compound	symmetry	system	functional	remark	result
NaSrSb	P63/mmc	-	r2SCAN+rVV10	-	G 24 GPa; Young's modulus 57 GPa
monoclinic CsNaZnH4	No. 11	-	DFT-r2SCAN	-	hole mass parallel to the c-axis 1.0 m_e; m_h* (∥ b) 1.6 m_e; hole effective mass along a* 7.5 m_e
orthorhombic La2Cu4Zn5	No. 69	-	DFT-r2SCAN	-	real relative permittivity (n² − k²) at 633 nm -5.6; imaginary part of the relative permittivity at 633 nm 19
C17H23Cl2N3O2Zn	P1	-	r2SCAN+rVV10	-	C 2p PDOS per atom integrated over occupied states 2.8; C 2p-band center vs. VBM (occupied states) -4.51 eV; O 2p PDOS per atom integrated over occupied states 4.3; O 2p-band center vs. VBM (occupied states) -4.63 eV; Cl 3p PDOS per atom integrated over occupied states 5.7; Cl 3p-band center vs. VBM (occupied states) -0.73 eV
HfRh/O-terminated diamond(001) interface	-	-	DFT-r2SCAN	-	interfacial energy σ -5.04 J m-2
orthorhombic Ti4Ir3Zn	No. 69	-	DFT-r2SCAN	-	average Bader volume of Ti 9.5 Å³; average Bader volume of Ir 22.3 Å³; average Bader volume of Zn 14.4 Å³
La2Pd2Sn	Immm	-	DFT-r2SCAN	-	N(E_F) including spin-orbit coupling 0.30 per eV per atom
tetragonal LiLaCl4	No. 88	-	r2SCAN+rVV10	-	volume 24.4 Å³ per atom
tetragonal CsRbBr2F2	No. 107	-	PET-MAD-S 1.6 (machine-learned potential)	-	formation energy per atom -2.04 eV atom⁻¹
monoclinic Y4Pt3Cu	No. 6	-	DFT-r2SCAN	-	density of electronic states at ε_F 0.61 per eV per atom
C10H8O3	P-1	-	r2SCAN+rVV10	-	elastic constant C11 29.3 GPa; elastic constant C12 10.8 GPa; elastic constant C13 6.9 GPa; elastic constant C22 23.4 GPa; elastic constant C23 13.5 GPa; elastic constant C33 19.4 GPa
monoclinic YInI4	No. 12	-	r2SCAN+rVV10	-	lowest optical-branch frequency at the BZ center (negative for an imaginary mode) 29.68 cm⁻¹
antifluorite K2Se	Fm-3m	on the r2SCAN+rVV10 structure	G₀W₀@PBE	-	calculated minimum direct band gap 3.98 eV
tetragonal Sc4Rh3Ir	No. 139	193Ir Mössbauer spectroscopy	DFT-r2SCAN	-	chemical isomer shift of Ir relative to iridium metal 1.47 mm/s
rhombohedral Hf8C5	No. 166	-	DFT-r2SCAN	-	Hf 5d PDOS per atom integrated over occupied states 2.9; C 2p PDOS per atom integrated over occupied states 3.3; C 2p-band center vs. E_F (occupied states) -3.34 eV
trigonal Sn3S4Te2	No. 156	on the lattice of Mo3S4Te2	rev-vdW-DF2	-	D(E) averaged from about 0.2 eV below to about 0.2 eV above E_F 0.418 states/eV per atom
tetragonal Ni2ZnAl2	No. 127	-	DFT-r2SCAN	-	imaginary part of the interband dielectric function at 0.5 eV 38; imaginary part of the interband dielectric function at 0.75 eV 21; imaginary part of the interband dielectric function at 1 eV 17; imaginary part of the interband dielectric function at 1.25 eV 25; imaginary part of the interband dielectric function at 1.5 eV 35; imaginary part of the interband dielectric function at 2 eV 23
Ag3TeSeS2F	Cm	-	SevenNet-0 (machine-learned potential)	-	Hill-averaged shear modulus G_H 4.47 GPa; isotropic Young's modulus in the Voigt–Reuss–Hill (VRH) scheme 12.66 GPa; largest normal-mode wavenumber at the simulation cell's Brillouin-zone center 309.5 cm⁻¹; ν (Hill average) 0.415; v_L (polycrystal) 2.431 km/s; speed of sound (shear waves, polycrystal) 0.926 km/s
ZrTa2Al4	I4/mmm	neutral Al-on-Zr antisite, 28-atom cell, from the pure elements	r2SCAN+SOC	-	E_form 3.23 eV
orthorhombic Hg4S3Te	No. 38	-	r2SCAN+D3(BJ)+SOC	doubtful: so small a gap may close between the k-points	calculated energy gap 0.02 eV
tetragonal Sr2CuO2F2	No. 139	-	PBEsol+U	without LO-TO splitting	highest-frequency Γ mode without LO–TO splitting 480 cm⁻¹
trigonal As5P3	No. 156	-	rVV10	-	lowest optical-branch frequency at the BZ center (negative for an imaginary mode) 77.43 cm⁻¹
KCa7GaSn6Te7O42	P1	-	a hybrid's calculation of manganese's light (HSE06 ΔSCF on r2SCAN+U's structure, scaled to measurement)	-	Mn²⁺ photoluminescence (PL) energy 1.76 eV
D022 NbPd3	-	(112) facet	RPBE	-	DFT-RPBE adsorption energy E_ads of H -0.37 eV
orthorhombic Co3Ir	No. 25	-	DFT-r2SCAN	-	formation energy per atom 0.03 eV atom⁻¹
alpha-hexaboron monoxide	-	V_{B}, site 18h at 0.16 0.84 0.14	r2SCAN with HSE06 band edges	-	(+/0) defect level above the top of the valence band 0.45 eV; (+/0) defect level below the bottom of the conduction band 2.36 eV; (0/-) defect level above the top of the valence band 1.47 eV; (0/-) defect level below the bottom of the conduction band 1.34 eV
weberite-type Pr3NbO7	-	(001) facet, terminated by a half layer of PrNb over 2 O, from the bulk band edges	DFT-HSE06	4f levels left out	surface ionisation energy 6.23 eV
orthorhombic Sr4IrSn8	No. 25	-	DFT-r2SCAN	-	intraband plasma frequency 2.69 eV; root-mean-square Fermi velocity 4.26 ×10⁵ m/s; ρ_0λ product 32.9 ×10⁻¹⁶ Ω m²; min. plasma freq. 1.06 eV; highest plasma frequency ω_p in any direction 3.26 eV; ρ × λ (best axis) 23.2 ×10⁻¹⁶ Ω m²
trigonal Tm3PtAg2	No. 164	-	r2SCAN+rVV10	-	density 12.01 g cm⁻³; formation energy ΔE_cp relative to the most competing phases -5 meV/atom; electronic density of states at the Fermi level N(E_F) 0.41 per eV per atom
rhombohedral LiAc2IrO6	No. 148	-	DFT-r2SCAN	-	magnetisation μ_0M 0.18 T
GaN (gallium mononitride)	-	V_{N}-Zn_{Ga} pair	DFT-r2SCAN	-	binding energy of the complex for (Zn_{Ga}–V_{N})^2+ from Zn_{Ga}^- + V_{N}^3+ (positive if bound) 2.03 eV; binding energy of the complex for (Zn_{Ga}–V_{N})^0 from Zn_{Ga}^- + V_{N}^+ (positive if bound) 1.10 eV
amorphous O-Si-N (36.4 at.% Si and 18.2 at.% N, balance O)	-	C_{i}, mean over sites	DFT-HSE06	this method failed its lab check in oxides; a learned potential made the glass; HSE06 spreads holes too much in silica	(-/2-) defect level above the top of the valence band 4.66 eV; (-/2-) defect level below the bottom of the conduction band 0.80 eV; (2+/0) defect level above the top of the valence band 1.37 eV; (2+/0) defect level below the bottom of the conduction band 4.08 eV